Computed values

α-PbO2-type SnO$_{2}$ (110) surface, film thickness 11.0 Å / r2SCAN+D3(BJ)-ATM / surface ionization energy 7.46 eV [experiment: SnO2 (rutile, P42/mnm): surface ionisation energy = 8.5 eV]
RbYO$_{2}$ [R$\bar{3}$m, rhombohedral] / r²SCAN / distance to the next valence band 0.00 eV
Ca2PI [R-3m], (0001) surface / r²SCAN / surface energy 0.35 J/m²
Sr$_{3}$PdIn$_{2}$ [Pnma, orthorhombic] / r²SCAN / states at the Fermi level per eV per atom of its element (Sr 4d) 0.52 / states at the Fermi level per eV per atom of its element (Pd 4d) 0.22 / states at the Fermi level per eV per atom of its element (In 5s) 0.024 / states at the Fermi level per eV per atom of its element (In 5p) 1.20
monoclinic V$_{2}$Se$_{9}$(110)/hexagonal LaBr$_{3}$(10$\bar{1}$1) heterostructure / r2SCAN+rVV10 with HSE06 band edges / valence offset (film less substrate) 1.54 eV / conduction offset (film less substrate) -1.33 eV
Al$_{4}$NPAs$_{2}$ [P$\bar{4}$2m, tetragonal], biaxially strained by -1% in the (001) plane / HSE / lowest optical phonon at the zone centre (negative if imaginary) 114.1 cm⁻¹
demicheleite-(Br) (BiSBr), at the r2SCAN+rVV10 geometry / HSE / computed band gap 2.68 eV [experiment: optical gap = 1.96 eV (optical absorption)]
Na$_{2}$EuGe$_{6}$O$_{14}$ [C2, monoclinic] / r²SCAN / magnetisation 0.28 T / spin polarisation at Fermi level 88 %
ZrTiPd$_{2}$Cu$_{2}$In$_{2}$ [P$\bar{4}$m2, tetragonal] / r²SCAN / mean Bader charge (Zr) 1.58 e / mean Bader charge (Ti) 1.42 e / mean Bader charge (Pd) -1.16 e / mean Bader charge (Cu) -0.49 e / mean Bader charge (In) 0.16 e
LaInSiSn [Pmmm, orthorhombic], lattice parameters set to LaInGaSn values / DFT-LDA / density of states within about 0.2 eV of the Fermi level 0.515 states/eV per atom
Ba$_{3}$SnO$_{4}$ [I4/mmm, tetragonal] / GGA-PBEsol / elastic constant C33 93.48 GPa / elastic constant C44 14.91 GPa / Poisson's ratio (Hill average) 0.310 / longitudinal speed of sound in a polycrystal 4.162 km/s / transverse speed of sound in a polycrystal 2.184 km/s / elastic Debye temperature 271.3 K
Ca3IrC4 [C2/m] / r²SCAN / mean Bader charge (Ca) 1.45 e / mean Bader charge (Ir) -0.77 e / mean Bader charge (C) -0.90 e
Ga$_{8}$Al$_{3}$ [C2/m, monoclinic], neutral gallium monovacancy (V$_{\mathrm{Ga}}$) (site 2 of 4), 44-atom cell, Ga-rich growth conditions / r²SCAN (remark: doubtful) / formation energy -0.21 eV
CoRh$_{3}$As$_{4}$ [Pm, monoclinic] / r²SCAN / formation energy -0.43 eV per atom
interfacial W_Ti in TiN(001)/In$_{0.5}$Ga$_{0.5}$As(001), 0.72×10¹⁴/cm² / r²SCAN (remark: the contact is strongly strained; an idealized interface; this method failed its lab check on Si and Ge) / segregation energy (from the interior of TiN) -0.51 eV
amorphous Zr45Sc29Ta19Mg7 oxide / r2SCAN+rVV10 (remark: a learned potential made the glass) / mean Born charge (Mg) 2.23 e / mean Born charge (O) -2.50 e / mean Born charge (Sc) 3.89 e / mean Born charge (Ta) 5.95 e / mean Born charge (Zr) 5.14 e
Ruddlesden–Popper antiperovskite Li$_{7}$O$_{2}$Br$_{3}$ / HSE / electronic permittivity 3.26 / refractive index 1.81 / birefringence 0.001 / reflectance below the gap 0.082 / electronic polarisability 17.1 Å³ per formula unit
wurtzite AlN [P63mc], C on N's site next to Li on Al's site / PBE0 (remark: C_N–Li_Al can rearrange into a lower defect) / transition level above valence band (-1/-2) 2.64 eV / transition level above valence band (-2/-3) 4.40 eV
Na$_{6}$Mo$_{10}$O$_{33}$ [P$\bar{1}$, triclinic] / r²SCAN / nearest neighbours (Mo–O) 1.70 Å / nearest neighbours (Na–O) 2.31 Å
NbCu [Pmmn, orthorhombic] / GGA-PBEsol / resistivity at 300 K 32.3 μΩ cm
CaSi(BO$_{3}$)$_{2}$ [R$\bar{3}$, rhombohedral], lithium replacing calcium (Li$_{\mathrm{Ca}}$) / DD-RSH-CAM (remark: further charges may be stable) / transition level above valence band (0/-1) 2.72 eV / transition level below conduction band (0/-1) 7.54 eV
V$_{5}$Mo$_{4}$Rh [P4/mmm, tetragonal] / r²SCAN / field gradient Vzz (Rh) -8.88 ×10²¹ V/m² / field gradient's asymmetry (Rh) 0.00
Ti$_{5}$Al$_{6}$ [Cmmm, orthorhombic] / r²SCAN / formation energy -0.40 eV per atom
ZrTi4In3 [P4/mmm] / r²SCAN / permittivity at 633 nm (ε1) 0.34 / permittivity at 633 nm (ε2) 20